Calculated properties

Compound, Space group, System, Functional, Theoretical electronic band gap [eV], measured
Mn3Cr2O8, C2/m, -, hybrid DFT (HSE06), 2.88, -
IrCo3Al4, P4/mmm, -, hybrid DFT (HSE06), 0.00, -
NbRe2Zr, P4/mmm, strained +2.25% in shear between [100] and [001], TPSS, 0.00, -
Mg5Y, P2/m, -, PBEsol+U, 0.00, -
Nb2Os3Sn2, R3m, [0001] axis strained uniaxially by -2%, DFT-LDA, 0.00, -
Tl3AsS4, Pnma, -, HSE06+D3, 2.10, band gap = 1.8 eV
AsB2Sb, Cm, -, DFT (PBEsol), 0.55, -
Cu2GeS4Zn, Aem2, -, hybrid DFT (HSE06), 1.76, "Cu2GeS4Zn (wurtz-stannite, Pmn21): band gap = 2.25 eV (direct)"
BrRhTe, R3m, -, PBEsol+DMFT, 0.77, -
Rh5Ta3, Amm2, same cell size and shape as Mo3Rh5, HSE12, 0.00, -
Cl3CrTl, Pnma, -, r2SCAN+U+rVV10, 1.17, -
AcCe2Cs3S6, C2/m, -, hybrid DFT (HSE06), 3.01, -
I3MnRb, P-1, -, hybrid DFT (HSE06), 4.32, -
Bi4O12Si3, I-43d, -, an optimally tuned hybrid with spin-orbit coupling, 5.55, "optical gap = 4.35 eV (single crystal, transmission cut-off wavelength)"
C4FeO4, Ibam, -, hybrid DFT (HSE06), 3.18, -
At2Pb, -, "2D sheet, double layer, interlayer rotation 180°, At over a subsurface At site", r2SCAN+rVV10, 2.19, -
Fe2MnNi3, Amm2, -, DFT (PBEsol), 0.00, -
Zr2PdCu3Al2, P3m1, -, HISS, 0.00, -
TiZrB2, Amm2, on the lattice of TiTaB2, r2SCAN+rVV10, 0.00, -
CdRaSb2Sr, Cmc21, "(010) face, 9.4 Å thick film", hybrid DFT (HSE06), 0.90, -
Bi3K3NpS8, R-3m, -, hybrid DFT (HSE06), 2.35, -
Ruddlesden–Popper O7Sr3V2, -, -, hybrid DFT (HSE06), 1.93, -
KNbO3, Amm2, under 7.5 GPa pressure, vdW-DF2, 1.70, -
Ba4Mn3O10, Cmce, -, hybrid DFT (HSE06), 3.65, -